{"formula": "AuKTe2", "sg": "P4/mbm", "case": "element: K", "xc": "PBEsol, harmonic, at constant volume", "harmonic heat capacity at 298 K by PBEsol [J/(mol K)]": 97.6}
{"formula": "AsSbTa", "sg": "C2/m", "xc": "PBEsol, quasi-harmonic to first order, at constant pressure", "heat capacity at constant pressure at 300 K by PBEsol [J/(mol K)]": 72.3}
{"formula": "Cl4MnSr", "sg": "I4_1/a", "xc": "r2SCAN+U, quasi-harmonic to first order, at constant pressure", "heat capacity at constant pressure at 300 K by r2SCAN+U [J/(mol K)]": 144.6}
{"formula": "Ti", "sg": "P6/mmm", "case": "pressure: 12 GPa", "xc": "PET-OMAD-S (machine-learned potential)", "lowest optical phonon at the zone centre (negative if imaginary) [cm⁻¹]": 113.3, "mean linear thermal expansion coefficient at 300 K [10⁻⁶/K]": 7.639, "thermal expansion coefficient across the c axis at 300 K [10⁻⁶/K]": 1.768, "thermal expansion coefficient along the c axis at 300 K [10⁻⁶/K]": 19.38, "mean Grüneisen parameter at 300 K": 1.290, "heat capacity at constant pressure at 300 K [J/(mol K)]": 23.07, "expt.": "Ti (P6/mmm) at ambient pressure: linear thermal expansion coefficient 8.36 10⁻⁶/K (polycrystal, 300 K, X-ray diffraction), linear thermal expansion coefficient 8.44 10⁻⁶/K (polycrystal, in the basal plane, 300 K, X-ray diffraction), linear thermal expansion coefficient 8.25 10⁻⁶/K (polycrystal, along c, 300 K, X-ray diffraction); Ti (P63/mmc) at ambient pressure: Grüneisen parameter 1.2; Ti (α, P63/mmc) at ambient pressure: heat capacity 24.9 J/(mol K) (298 K)"}
{"formula": "B1 LaP", "xc": "DFT-PBEsol", "mean linear thermal expansion coefficient at 300 K [10⁻⁶/K]": 9.126, "mean Grüneisen parameter at 300 K": 1.456, "heat capacity at constant pressure at 300 K [J/(mol K)]": 47.80, "entropy at 298.15 K [J/(mol K)]": 66.50, "expt.": "heat capacity 44.36 J/(mol K) (single crystal, 300 K, relaxation calorimetry)"}
{"formula": "B2SnZr2", "sg": "P-6m2", "xc": "PBEsol, harmonic", "ratio of the lowest phonon gap's upper edge to its lower (1 if there is no gap) by PBEsol": 1.76, "zero-point energy by PBEsol [meV per atom]": 63.1, "vibrational entropy at 298 K by PBEsol [J/(mol K)]": 107.0}
{"formula": "LiCo2AlO4", "sg": "Pc", "xc": "harmonic phonons (r2SCAN+U, with PBEsol+U's Born charges)", "vibrational entropy at 298 K by r2SCAN+U [J/(mol K)]": 136.0, "lowest phonon among the waves that double the cell (negative if imaginary) by r2SCAN+U [cm⁻¹]": 73, "ratio of the lowest phonon gap's upper edge to its lower (1 if there is no gap) by r2SCAN+U": 1.18, "highest phonon at Γ without the LO shift by r2SCAN+U [cm⁻¹]": 735, "most imaginary phonon (negative, or 0 if there is none) by r2SCAN+U [cm⁻¹]": 0, "lowest optical phonon at Γ (negative if imaginary) by r2SCAN+U [cm⁻¹]": 112}
{"formula": "MgZn12", "sg": "I4/mmm", "xc": "a learned potential, quasi-harmonic to first order, at constant pressure, on a structure that the potential relaxed and DFT didn't", "heat capacity at constant pressure at 300 K by a learned potential [J/(mol K)]": 334}